Simulation summary

* orthorhombic ZnLi2H4 (Pnma): r2SCAN electron mass (along b) 0.37 m_e, electron mass (along a) 0.39 m_e, electron mass (along c) 0.70 m_e
* orthorhombic CrF5 (chromium pentafluoride) (P2_12_12_1): r2SCAN+U+rVV10 shifted to the HSE06 gap onset of direct absorption at 1 per μm 3.17 eV, calculated onset above band gap 0.02 eV, onset of direct absorption at 10 per μm 5.00 eV, direct absorption at 589 nm 0.00 per μm, efficiency of an ideal solar cell 0.5 μm thick by direct absorption 2.0 %
* film of rhodium dioxide on c-BN(001): r2SCAN with HSE06 band edges (remark: this method failed its lab check) electron barrier 4.32 eV, hole barrier 1.46 eV
* RbSrRu2O8 (C2/m): HSE06 sizes of the largest moments within atomic spheres (Ru) 0.61 μB, sizes of the largest moments within atomic spheres (O) 0.16 μB
* cubic NiGe2 (nickel digermanide) (Fm-3m): PBEsol bulk modulus 124 GPa
* Nb9PdAs7 (P-6): r2SCAN states at the Fermi level per eV per atom of its element (Nb 4d) 0.67, states at the Fermi level per eV per atom of its element (Pd 4d) 0.29, states at the Fermi level per eV per atom of its element (As 4s) 0.012, states at the Fermi level per eV per atom of its element (As 4p) 0.085
* tetragonal SnAlAgTe4 (I-4): r2SCAN+rVV10 shifted to the HSE06 gap refractive index at 589 nm (across c) 4.11, refractive index at 589 nm (along c) 4.07
* monoclinic ScYGe2O7 (C2), holes: HSE06+SOC Seebeck coefficient at 300 K (doping 1e+18 per cm³) 645 μV/K, Seebeck coefficient at 300 K (doping 1e+19 per cm³) 447 μV/K, Seebeck coefficient at 300 K (doping 1e+20 per cm³) 254 μV/K, Seebeck coefficient at 300 K (doping 1e+21 per cm³) 102 μV/K
* trigonal SnZn2F6 (P-31m), electron carriers: r2SCAN+SOC highest power factor over relaxation time (300 K) 3.1 ×10¹⁰ W/(m K² s), highest power factor over relaxation time (600 K) 12 ×10¹⁰ W/(m K² s), highest power factor over relaxation time (900 K) 24 ×10¹⁰ W/(m K² s)
* orthorhombic CrSBr (chromium sulfur bromide) (Pmmn): rVV10 volume 22.5 Å³ per atom
* orthorhombic Al5Sb3Te3 (Pmm2), absolute temperature 600 K: r2SCAN+rVV10 median speed (heat carriers along the best direction) 1.5 km/s, median lifetime (heat carriers along the best direction) 12 ps
* YPt2Pb (P63/mmc): SCAN (remark: doubtful: it includes the strain energy of another functional's geometry) energy of formation -0.92 eV per atom
* orthorhombic SnInNi (Ima2): PBEsol+DMFT largest lasting moment of a d shell in the paramagnet 0.061 μB, largest instantaneous moment of a d shell 0.972 μB, mass enhancement of the quasiparticles 1.164
* hexagonal VCa6N5 (P6_3/mcm), absolute temperature 300 K: r2SCAN cubic forces at classical thermal displacements percent of harmonic 16, four phonon percent of heat carrying phonons scattering 20, tunnelling percent of conductivity 14
* cobalt(0001) on top of Al-terminated lithium aluminate (101) (γ-LiAlO2 type): r2SCAN+rVV10 spacing 1.59 Å
* Mg0.125Zn0.875TiO3 (R-3), random solid solution: r2SCAN mixing energy -0.4 meV/atom, interaction parameter -0.016 eV per shared site, density 5.04 g/cm³, volume above Vegard's law 0.0 %
* orthorhombic Ta2TiB4 (Immm): r2SCAN bulk modulus 286 GPa
* SrAgZn2F8 (I-4): r2SCAN hole mass (in the ab plane) 7.9 m_e, hole mass (along c) 14 m_e
* orthorhombic AuRbSe (Cmcm), H_i center: HSE06 (remark: further charges may be stable) transition level above valence band (+1/-1) 1.27 eV, transition level below conduction band (+1/-1) 1.38 eV
* orthorhombic CrHoB4 (Pbam): r2SCAN volume 9.7 Å³ per atom
* tetragonal In2AuSrGe (I4mm), uniaxially strained by -0.5% along [110]: PET-OMat-S (machine-learned potential) lowest optical phonon at the zone centre (negative if imaginary) 50.57 cm⁻¹
* orthorhombic AlNiFrF6 (Imma), absolute temperature 600 K: r2SCAN+U frequency below which heat is carried in 100 nm grains (50%) 141 cm-1, frequency below which heat is carried in 100 nm grains (90%) 517 cm-1
* EuAuSb (P63/mmc): PBE volume 27.1 Å³ per atom [lab value: volume = 26.70 Å³/atom (diffraction)]
* monoclinic Ba2GdB2O6Cl (P2_1/m): r2SCAN mean phonon frequency (Ba) 93 cm-1, mean phonon frequency (Gd) 143 cm-1, mean phonon frequency (B) 897 cm-1, mean phonon frequency (O) 454 cm-1, mean phonon frequency (Cl) 121 cm-1
* tetragonal Zn2MnSr2As2O2 (I4/mmm): r2SCAN log moment slope with log volume 0.14, hydrostatic bulk modulus 68.6 GPa
* triclinic Al2Ga2S2Te3Se (P1): PBEsol (remark: doubtful) mean electron mass 0.40 electron masses
* orthorhombic In3AuSr4 (Pmm2): vdW-DF2 density of states within about 0.2 eV of the Fermi level 0.753 states/eV per atom
* hexagonal AlInHf4C2 (P-6m2): r2SCAN energy of formation -0.79 eV per atom
* Ba2ZnPN (P21/m): r2SCAN+rVV10 highest phonon frequency 595 cm-1, highest longitudinal phonon frequency at gamma 595 cm-1, mean phonon frequency 179 cm-1, Debye temperature of the mean phonon frequency 344 K, widest phonon gap 170 cm-1, zero point energy 33.4 meV/atom
* tetragonal AlNi15Sb4 (P4/mmm): r2SCAN electrons per atom (filled shells, Sb 5p) 3.5, band centre from the Fermi level (filled shells, Sb 5p) -5.56 eV
* hexagonal Be3CoCr3B2 (P-62m): PBEsol shear modulus 129 GPa, Young's modulus 328 GPa
* PtAs2 (Pa-3): RPBE energy of formation -0.44 eV per atom [lab value: formation enthalpy = -176 kJ/mol, or -0.607 eV per atom (at 298 K, from decomposition pressures by torsion effusion)]